Simulation summary

Task: estimate the r2SCAN0 result for Zn2MoO4(SeO3) (space group P2_1).
Answer: theoretical Eg 6.49 eV

Task: estimate the HSE06 hybrid DFT result for NpH2Br (space group R-3m).
Answer: theoretical Eg 2.67 eV

Q: What does LC-ωPBE give for Bi2SO5 (space group P1)?
A: The theoretical Eg is 8.21 eV.

Task: estimate the r2SCAN meta-GGA result for Y2TaRu5B2 (space group P4/mbm).
Answer: theoretical Eg 0.00 eV

Task: estimate the G0W0 with spin-orbit coupling result for BePt2S3 (space group I-4m2).
Answer: theoretical Eg 1.68 eV

Experimentally, AlZr3 (Pm-3m) has a band gap of 0 eV (a metal, no gap).
Q: What does DFT-LDA give for AlZr3 (space group P-6m2)?
A: The theoretical Eg is 0.00 eV.

As measured, bulk VO2 (P-1) has a band gap of 0.6 eV (infrared micro-reflectance and micro-ellipsometry).
Task: estimate the HSE06 hybrid DFT result for the (010) facet of vanadium dioxide (VO2) (space group P-1) (15.0 Å film) (remark: doubtful).
Answer: theoretical Eg 1.74 eV

Task: estimate the HSE06 hybrid DFT result for CeCuOTe (space group P2_1/m).
Answer: theoretical Eg 2.10 eV

Q: What does r2SCAN meta-GGA give for TiCu2Zn2 (space group Immm)?
A: The theoretical Eg is 0.00 eV.

Q: What does r2SCAN meta-GGA give for Sc4Ni6Sn3Ge (space group Pm)?
A: The theoretical Eg is 0.00 eV.

Q: What does PBE0-1/3 give for IrAsTe (space group Pmn2_1)?
A: The theoretical Eg is 1.87 eV.

Q: What does HSE06 hybrid DFT give for a (11-20) slab of NbRuCo (about 8 Å thick, with Ni for the outermost Co)?
A: The theoretical Eg is 0.00 eV.

Task: estimate the r2SCAN+U+rVV10 result for Tl3In3CrBr8 (space group C2/m).
Answer: theoretical Eg 1.23 eV

Task: estimate the r2SCAN meta-GGA result for Ca3Sn4 (space group Immm).
Answer: theoretical Eg 0.00 eV

Task: estimate the HISS result for Sc2Pb3Ge (space group Pm).
Answer: theoretical Eg 0.00 eV

Q: What does HSE06 hybrid DFT give for K2SeS2 (space group Cmc21)?
A: The theoretical Eg is 1.99 eV.

Task: estimate the HISS result for BaSrBi10 (space group C2/m) (remark: doubtful: it relaxed to a cell whose proportions differ from the given one's by over 8%).
Answer: theoretical Eg 0.00 eV

Task: estimate the HSE06 hybrid DFT result for CaCu5Ga7 (space group Imm2).
Answer: theoretical Eg 0.00 eV

Q: What does r2SCAN meta-GGA give for Sc2RuSn (space group P4/mmm)?
A: The theoretical Eg is 0.00 eV.

Task: estimate the rev-vdW-DF2 result for Sn4AsI5 (space group C2/m).
Answer: theoretical Eg 0.37 eV

In the lab, Li2In2SiSe6 (Cc) shows an optical gap of 2.54 eV (at an unstated temperature).
Q: What does LAK give for Li2In2SiSe6 (space group Cc)?
A: The theoretical Eg is 2.17 eV.

Q: What does r2SCANh give for Sr2HfZrSe2S4 (space group P2_1/m)?
A: The theoretical Eg is 1.46 eV.

Q: What does HSE06+D3(BJ) give for C6Br6 (space group P2_1/c)?
A: The theoretical Eg is 3.35 eV.

Task: estimate the r2SCAN meta-GGA result for Ca3AlAs3 (space group Pnma).
Answer: theoretical Eg 1.08 eV

Task: estimate the HSE06 hybrid DFT result for PtBe4Zn (space group F-43m).
Answer: theoretical Eg 0.00 eV

Q: What does r2SCAN meta-GGA give for Cd4Sb2Se (space group I4/mmm)?
A: The theoretical Eg is 0.00 eV.

Q: What does WC give for LiRu2Si (space group Fm-3m) (on the lattice of LiCo2Si)?
A: The theoretical Eg is 0.00 eV.

Task: estimate the GW (G0W0@PBEsol) result for In4Al3P6Sb (space group Cm) (+1.5% shear strain between [001] and [010]).
Answer: theoretical Eg 1.68 eV

Q: What does r2SCAN+rVV10 give for K3Au3Cl8 (space group C2/c)?
A: The theoretical Eg is 0.42 eV.

Task: estimate the HISS result for V6AlSn (space group Amm2).
Answer: theoretical Eg 0.00 eV

Task: estimate the mBEEF result for CdZn3Te4 (space group P-43m) (on the lattice of PbZn3Te4).
Answer: theoretical Eg 1.13 eV

Q: What does r2SCAN meta-GGA give for CuZn(SO4)2 (space group P2_1/c)?
A: The theoretical Eg is 1.61 eV.